Simulation summary

RuNiGaMg (Pmmm)
functional: PBEsol
Hill-averaged Poisson ratio: 0.273
isotropic aggregate VP: 5.850 km s⁻¹
isotropic aggregate VS: 3.268 km s⁻¹
Debye temperature from elastic constants: 458.1 K

La2Zr2S7 (Fd-3m)
functional: PBEsol
Hill-averaged Poisson ratio: 0.325
isotropic aggregate VP: 5.346 km s⁻¹
isotropic aggregate VS: 2.720 km s⁻¹
Debye temperature from elastic constants: 314.4 K

Rh7Li (No. 225)
functional: PBEsol
Hill-averaged Poisson ratio: 0.269
isotropic aggregate VP: 6.182 km s⁻¹
isotropic aggregate VS: 3.475 km s⁻¹
Debye temperature from elastic constants: 486.6 K

InYAuAg (No. 216)
functional: r2SCAN
Hill-averaged Poisson ratio: 0.373
isotropic aggregate VP: 3.575 km s⁻¹
isotropic aggregate VS: 1.606 km s⁻¹
Debye temperature from elastic constants: 195.7 K

MoSn2 (No. 140)
functional: PBEsol
Hill-averaged Poisson ratio: 0.237
isotropic aggregate VP: 5.163 km s⁻¹
isotropic aggregate VS: 3.032 km s⁻¹
Debye temperature from elastic constants: 366.6 K

Ba3GeO5 (P-43m)
functional: HSE12
Hill-averaged Poisson ratio: 0.348
isotropic aggregate VP: 4.544 km s⁻¹
isotropic aggregate VS: 2.192 km s⁻¹
Debye temperature from elastic constants: 274.7 K

K2NbRuO6 (No. 225)
functional: PBEsol
Hill-averaged Poisson ratio: 0.246
isotropic aggregate VP: 8.284 km s⁻¹
isotropic aggregate VS: 4.809 km s⁻¹
Debye temperature from elastic constants: 693.8 K

LiInGe (No. 216), on the lattice of LiInSn
functional: PBEsol
Hill-averaged Poisson ratio: 0.062
isotropic aggregate VP: 3.442 km s⁻¹
isotropic aggregate VS: 2.352 km s⁻¹
Debye temperature from elastic constants: 261.9 K

CuPtAl2 (No. 47)
functional: PBEsol
Hill-averaged Poisson ratio: 0.388
isotropic aggregate VP: 4.704 km s⁻¹
isotropic aggregate VS: 2.010 km s⁻¹
Debye temperature from elastic constants: 282.9 K

CaIn2O4 (No. 227)
functional: r2SCAN
Hill-averaged Poisson ratio: 0.365
isotropic aggregate VP: 5.871 km s⁻¹
isotropic aggregate VS: 2.703 km s⁻¹
Debye temperature from elastic constants: 372.9 K

rock-salt RbCl
functional: PBEsol
Hill-averaged Poisson ratio: 0.284
isotropic aggregate VP: 3.125 km s⁻¹
isotropic aggregate VS: 1.716 km s⁻¹
Debye temperature from elastic constants: 174.1 K
experimental value: Poisson's ratio = 0.3 (polycrystal, 298 K), longitudinal speed of sound = 3.08 km/s (at 298 K), transverse speed of sound = 1.657 km/s (NaCl structure, polycrystal, derived from elastic constants and density, VRH average), Debye temperature = 165 K (calorimetric, low-temperature limit)

Sr2RuAlO6 (No. 225)
functional: HSE12s
remark: not the ground state
Hill-averaged Poisson ratio: 0.245
isotropic aggregate VP: 7.773 km s⁻¹
isotropic aggregate VS: 4.516 km s⁻¹
Debye temperature from elastic constants: 667.8 K